Computed values

Formula  Space group  Case  experiment  Functional  Remark  Result
Ca2LaGeN  P4/mmm  -  -  r2SCAN  -  plasma energy ħω_p 0.76 eV; √⟨v_F²⟩ 4.93 ×10⁵ m/s; ρλ 450 ×10⁻¹⁶ Ω m²; ωp,min 0.40 eV; largest principal plasma frequency 0.88 eV; ρ × λ (best axis) 344 ×10⁻¹⁶ Ω m²
tetragonal MgCdTe2  #115  -  -  r2SCAN+rVV10  -  principal EFG component Vzz at the Te site -9.60 ×10²¹ V/m²; electric field gradient asymmetry η at the tellurium nucleus 0.94
monoclinic Mn3O(SeO3)3  #12  -  -  r2SCAN+U  -  Mn-3d N(EF) per eV per Mn atom 0.13; Se-4p N(EF) per eV per Se atom 0.013; O-2p N(EF) per eV per O atom 0.029
tetragonal MgAl3  #123  -  -  r2SCAN  -  calculated density 2.52 g/cc; energy relative to competing phases 29 meV atom⁻¹; cohesive energy per atom 3.10 eV atom⁻¹; density of states at the Fermi level 0.37 per eV per atom
trigonal Hf2ZrWN4  #156  -  -  r2SCAN  -  ρab (phonon-limited, 300 K) 61.40 μΩ cm; phonon-limited electrical resistivity ρc at 300 K 73.06 μΩ cm; electron-phonon mass enhancement parameter λ 0.395; electron mean free path at 300 K 5.570 nm
MnCr2S4  P-1  -  MnCr2S4 (Fd-3m): saturation moment per atom 0.1857 μB (powder, 4.2 K, magnetisation)  HSE12  -  net magnetic moment μ 0.00 Bohr magnetons per atom
wurtzite AlN  -  Si-vacancy pair (Si_Al–V_N)  -  PBE0  Si_Al–v_N(+4) may not be converged  transition level (2+/4+) above Ev 0.90 eV
trigonal Mg2Al2S5  #164  Al vacancy, in the growth that favours it most  -  r2SCAN+rVV10 with HSE06 band edges  further charges may be stable  defect formation energy with EF halfway between the VBM and CBM 1.29 eV
orthorhombic In2Ga2P3As  #42  neutral interstitial O, 32-atom cell, from the pure elements  -  r2SCAN  -  formation enthalpy -1.58 eV
monoclinic In3AlN2As2  #8  -  -  r2SCAN-L  -  average DOS within approximately ±0.2 eV of the Fermi level 0.130 states/eV per atom
Sc8As4PS3  R-3m  -  -  r2SCAN  -  interband imaginary permittivity ε″ at 0.5 eV 2.0; interband imaginary permittivity ε″ at 0.75 eV 0.78; interband imaginary permittivity ε″ at 1 eV 1.0; interband imaginary permittivity ε″ at 1.25 eV 2.7; interband imaginary permittivity ε″ at 1.5 eV 4.6; interband imaginary permittivity ε″ at 2 eV 7.0
HfZrCo4B4  P4/mmm  -  -  r2SCAN  -  ratio of absorption cross-section to particle volume for a small sphere suspended in water at wavelengths of 400 to 700 nm 19 μm²/μm³; ratio of absorption cross-section to particle volume for a small sphere suspended in water at wavelengths of 700 to 1350 nm 4.3 μm²/μm³
rhombohedral La3Cu2Al7  #166  -  -  r2SCAN  -  bulk modulus B0 81 GPa
orthorhombic BaTi4O9  #59  interstitial H  -  r2SCAN with HSE06 band edges  -  number of unpaired electrons per defect of charge +1 0.00; number of unpaired electrons per defect of charge 0 1; number of unpaired electrons per defect of charge -1 0.00
monoclinic YAgGe2  #11  -  -  r2SCAN  -  mean Bader charge on yttrium atoms 1.68 e; mean Bader charge on silver atoms -0.26 e; mean Bader charge on germanium atoms -0.71 e
cubic PtAl (100)/cubic ZrN (100)  -  -  -  r2SCAN+rVV10  -  work of separation per unit area 1.98 J/m^2; minimum atom–atom distance between film and substrate 2.24 Å; contact potential difference Φ(PtAl) − Φ(ZrN) 2.40 eV
cubic ZrIrPdAl  #216  -  -  HSE06  -  calculated bandgap energy 0.00 eV
tetragonal Sr2CaAu4Zn3  #115  -  -  r2SCAN  -  hyperbolic spectral bandwidth Δ(ħω) 0.00 eV; average interband dielectric loss factor ε″ over the 800–2500 nm band 43
amorphous SiO2/largely crystalline HfO2 with an oxide layer whose cations are 50% Al and 50% Bi  -  -  -  r2SCAN  a learned potential made the glass  Vt shift -0.333 V; additional thickness 2.543 Å; ΔE per cation vs. crystalline oxide -0.092 eV
2H-AgInO2  #194  free holes  -  HSE06 + spin-orbit coupling  -  Seebeck coefficient at 600 K and a carrier concentration of 1e+18 cm⁻³ 825 μV/K; Seebeck coefficient at 600 K and a carrier concentration of 1e+19 cm⁻³ 627 μV/K; Seebeck coefficient at 600 K and a carrier concentration of 1e+20 cm⁻³ 428 μV/K; Seebeck coefficient at 600 K and a carrier concentration of 1e+21 cm⁻³ 226 μV/K
triclinic C20H22Mo2N2O8  #2  -  -  r2SCAN + spin-orbit coupling  -  spin splitting of the valence band 0.00 meV; α (VB spin splitting) 0.00 eV Å; conduction-electron spin splitting 0.00 meV; conduction-band spin-splitting coefficient α 0.00 eV Å
tetragonal InGaN2 (101)  #122  terminated by a half layer of N, with In beneath, from the bulk band edges  -  HSE06  -  surface electron affinity χ 3.44 eV
tetragonal Ag3InAl2Se6  #82  free holes  -  HSE06 + spin-orbit coupling  -  highest power factor normalised by the relaxation time at 300 K with a Seebeck coefficient of magnitude no less than 100 microvolts per K 6.7 ×10¹⁰ W/(m K² s)
KSn3As3  Pnma  -  -  HSE06  -  calculated direct gap Eg^dir 1.11 eV